First-principles data

Bi2Se2Te [C2/m] | PBEsol0 | theoretical electronic band gap 1.98 eV; vs expt.: Bi2Se2Te (alloy, R-3m): band gap = 0.25 eV (ARPES at 10-80 K)
Sn4Ni2Sr3 [C2/m], tin-119 Mössbauer spectra | r2SCAN | average isomer shift relative to CaSnO3 or SnO2 2.02 mm/s
antiperovskite AlTi3N, +2.4% [001] uniaxial strain | BLYP | theoretical electronic band gap 0.00 eV
CoCu2Br4 [I-42m] | r2SCAN+U+rVV10 | dE_g/dP -19.6 meV/GPa | theoretical change in band gap per unit volumetric strain 0.58 eV | theoretical hydrostatic deformation potential of the lowest direct gap (dE/d ln V) 0.35 eV | normalized volume derivative of the magnetic moment, (V/M)(dM/dV) 0.03 | modulus of hydrostatic compression 29.4 GPa
Ge2Te3 [C2/m] | HSE06 | theoretical electronic band gap 0.76 eV
Cu3GeS4 [I-42m] | r2SCAN | mean interband ε″ (800–2500 nm) 3.5
Ge2C3 [I-4m2] | r2SCAN (remark: without LO-TO splitting) | highest optical phonon frequency at Γ 979 cm-1
TiAl/CdSe(000-1) | r2SCAN | specific interfacial energy -0.0811 J/m²
AlZnCo2Rh2Ti2 [Imma] | HSE06 | average DOS within approximately ±0.4 eV of the Fermi level 0.405 states/eV per atom
ScAcS3 [Pnma], (1 0 1) facet | r2SCAN+rVV10 | surface energy σ 0.95 J/m²
Al2Zn2MgSr [P-3m1] | r2SCAN | Im ε_inter at ħω = 0.5 eV 47 | Im ε_inter at ħω = 0.75 eV 27 | Im ε_inter at ħω = 1 eV 14 | Im ε_inter at ħω = 1.25 eV 11 | Im ε_inter at ħω = 1.5 eV 24 | Im ε_inter at ħω = 2 eV 33
RbBiZnF6 [P-31c] | r2SCAN | E_above_hull 82 meV atom⁻¹ | E_coh 3.73 eV per atom | crystal density 4.57 g/cc | ΔE_f with SOC -2.583 eV per atom
NiZr2SiP [P63/mmc] | r2SCAN | Im ε_inter at ħω = 0.5 eV 31 | Im ε_inter at ħω = 0.75 eV 32 | Im ε_inter at ħω = 1 eV 14 | Im ε_inter at ħω = 1.25 eV 20 | Im ε_inter at ħω = 1.5 eV 21 | Im ε_inter at ħω = 2 eV 16
Hg2Cd2ZnTe5 [I-4m2], electrons | r2SCAN+SOC (remark: The undoped crystal's own electrons and holes change the coefficient by 10 μV/K or more up to 10¹⁸ per cm³ at 600 K and up to 10¹⁸ at 900 K, and the second set's often at heavier doping and lower temperature too. Those values hang on the gap, and on giving electrons and holes the same relaxation time. r2SCAN usually makes a gap too narrow. HSE06 gives these bands a gap of 0.60 eV) | thermopower at 300 K for a doping level of 1e+18 cm⁻³ -119 uV/K | thermopower at 300 K for a doping level of 1e+19 cm⁻³ -43 uV/K
GaAlS3 [Cc], temperature: 300 | r2SCAN | maximum directional lattice thermal conductivity at 300 K from the Boltzmann transport equation with r2SCAN 12.57 W/(m K) | direction-averaged phonon thermal conductivity of the isotopically pure crystal at 300 K from the Boltzmann transport equation with r2SCAN 9.30 W/(m K) | Γ_4ph/Γ_total of heat-carrying phonons at 300 K (r2SCAN, BTE) 9.5 % | Λ_50 at 300 K (phonon BTE, r2SCAN) 120.2 nm | a-axis lattice thermal conductivity at 300 K (r2SCAN, phonon BTE) 8.93 W/(m K) | lattice contribution to the thermal conductivity along b at 300 K (Boltzmann transport, r2SCAN meta-GGA) 7.80 W/(m K)
PdTi10Sb5 [C2], neutral point defect C(i), vs. pure elements, 32 atoms/cell | HSE06 (remark: doubtful: it includes the strain energy of another functional's geometry) | defect formation enthalpy ΔH_f 1.04 eV
Fe12Mn17 [I-43m] | r2SCAN | manganese 3d occupation number per atom 5.6 | occupied Mn 3d band centre relative to E_F -2.97 eV | iron 3d occupation number per atom 6.8 | occupied Fe 3d band centre relative to E_F -2.82 eV
In5AgZr2 [Pbam] | r2SCAN | optical reflectivity R at 450 nm 57 % | optical reflectivity R at 550 nm 59 % | optical reflectivity R at 633 nm 56 % | optical reflectivity R at 650 nm 55 %
RhNi6Cr [P-6m2] | r2SCAN | net spin moment 1.08 μB per atom
D03 AlCu3, -1% biaxial strain parallel to (111) | HSE06 | lowest optical phonon frequency at Γ (imaginary shown as negative) 152.6 cm-1
Na3AlS3 [P21/c], (100) surface, ending in S over Na | r2SCAN | energy of filled surface states above the top of the valence band 0.27 eV | depth of empty surface states below the conduction band minimum 0.13 eV | azimuthally averaged tensile surface stress 0.1 N/m
BiPbNaS3 [P21/m] | r2SCAN+rVV10 | electron effective mass for density of states calculations 0.54 m_e | effective density of states in the conduction band at 300 K 1e+19 cm⁻³ | splitting between the lowest and second-lowest conduction bands 0.22 eV | effective mass of a hole (m*_h) 1.1 m_e | valence-band density-of-states effective mass 1.5 m_e | VB effective density of states at 300 K 4.5e+19 cm⁻³
FeFr2Cl6 [Fm-3m] | r2SCAN+U+rVV10 | density of states at the Fermi level with spin-orbit coupling 0.59 per eV per atom
CuReO4 [P2/c], (010) surface | r2SCAN+U+rVV10 | surface energy σ 0.41 J/m²